| formula | space group | method | vibrational entropy (50 K) [J/(mol K)] | vibrational entropy (100 K) [J/(mol K)] | vibrational entropy (200 K) [J/(mol K)] | vibrational entropy (298 K) [J/(mol K)] | vibrational entropy (600 K) [J/(mol K)] | vibrational entropy (1000 K) [J/(mol K)] | lab value |
|---|---|---|---|---|---|---|---|---|---|
| tetragonal CoFeAlO4 | P4122 | r²SCAN+U | 3.5 | 18.2 | 63.0 | 107.1 | 209.3 | 294.0 | - |
| orthorhombic Zn3As2O6 | Pbam | r2SCAN | 29 | 82 | 180 | 258 | 425 | 558 | - |
| Ba3Te2S | P-3m1 | r²SCAN+rVV10 | 51.0 | 124.8 | 219.6 | 277.2 | 381.0 | 457.2 | - |
| In2O3 | Pbcn | r2SCAN | 6.5 | 25.5 | 67.5 | 103.5 | 180.5 | 242.0 | In2O3 (Ia-3): standard entropy = 104.2 J/(mol K) (298.15 K, evaluated compilation) |
| Sr2CrNbO6 | C2/m | r²SCAN+U | 13 | 53 | 138 | 210 | 362 | 484 | - |
| cubic Ba2InOsO6 | Fm-3m | r2SCAN | 20 | 73 | 173 | 250 | 406 | 530 | - |
| cubic Ba6CeO8 | Fm-3m | r2SCAN | 64 | 177 | 363 | 494 | 742 | 932 | - |
| orthorhombic LaNi4Si | Cmmm | r2SCAN | 15.0 | 57.6 | 134.4 | 187.8 | 288.0 | 363.6 | - |
| monoclinic AgCrHfS4 | Cm | r2SCAN | 33.6 | 80.5 | 163.8 | 224.7 | 340.9 | 428.4 | - |
| SrVO(PO4) | C2/c | r²SCAN+U | 8.8 | 34.4 | 91.2 | 140.8 | 253.6 | 348.0 | - |
| trigonal V2O2(CN2) | P-3m1 | r2SCAN | 2.8 | 16.8 | 59.5 | 100.8 | 195.3 | 275.8 | - |
| LaO | Fddd | r²SCAN+rVV10 | 7.0 | 19.8 | 42.6 | 59.4 | 92.0 | 117.0 | - |
| tetragonal Ba2OTe | P4/nmm | r²SCAN+rVV10 | 30.8 | 73.6 | 130.4 | 167.6 | 235.2 | 286.0 | - |
| orthorhombic KNa2YSi6O15 | Imma | r2SCAN | 32 | 112 | 280 | 428 | 765 | 1055 | - |
| monoclinic Mn(CO3)2 | P21/c | r²SCAN+U | 5.4 | 23.4 | 71.1 | 115.2 | 224.1 | 323.1 | - |
| CdCl2-type NiCl2 | - | r²SCAN+U+rVV10 | 6.6 | 24.9 | 61.2 | 87.6 | 137.7 | 175.5 | standard entropy = 97.65 J/(mol K) (298.15 K) |
| Mn2Fe3Al3 | Immm | r2SCAN | 8.8 | 45.6 | 133.6 | 200.8 | 332.0 | 432.0 | - |
| tetragonal TaRu3 | I4/mmm | r2SCAN | 11.2 | 45.2 | 100.8 | 138.0 | 206.0 | 256.8 | - |
| tetragonal Y2Cu2O2SeS | P4mm | r2SCAN | 30.4 | 86.4 | 179.2 | 246.4 | 376.0 | 476.0 | - |
| cubic NaTl2MoF6 | Fm-3m | r²SCAN+U | 79 | 165 | 289 | 375 | 539 | 664 | - |
| hexagonal Ni2HfSb | P63/mmc | r2SCAN | 14.8 | 50.0 | 106.0 | 143.2 | 211.2 | 261.6 | - |
| monoclinic SrCuCrS3 | P21/m | r2SCAN | 15.6 | 54.0 | 126.6 | 178.8 | 278.4 | 354.0 | - |
| Ba2CuTaO6 | Fm-3m | r2SCAN | 15 | 59 | 152 | 228 | 384 | 507 | - |
| orthorhombic V3GaC | Cmcm | r2SCAN | 4.5 | 23.5 | 69.5 | 106.5 | 183.5 | 244.5 | - |
| hexagonal La(SH)3 | P63/m | r2SCAN | 16.1 | 51.1 | 115.5 | 163.8 | 260.4 | 337.4 | - |
| LiNiO2 | C2/m | r²SCAN+U | 1.2 | 8.4 | 34.4 | 60.8 | 120.0 | 168.8 | - |
| tetragonal CrTiSbO6 | P42nm | r²SCAN+U | 3.6 | 22.5 | 79.2 | 135.0 | 265.5 | 373.5 | - |
| AuSbSe | Cm | r²SCAN+rVV10 | 24.6 | 57.9 | 103.2 | 132.0 | 183.3 | 221.4 | - |
| tetragonal CuScOSe | P4/nmm | r2SCAN | 13.6 | 41.2 | 86.4 | 119.6 | 184.4 | 234.0 | - |
| CdGa4Sb4S | R3m | r²SCAN+rVV10 | 62 | 151 | 288 | 379 | 548 | 675 | - |
| orthorhombic V3AlC | Cmcm | r2SCAN | 3.0 | 18.0 | 59.5 | 95.0 | 171.0 | 232.0 | - |
| monoclinic Ba3Mo2O8 | C2 | r²SCAN+U | 53 | 140 | 278 | 378 | 578 | 738 | - |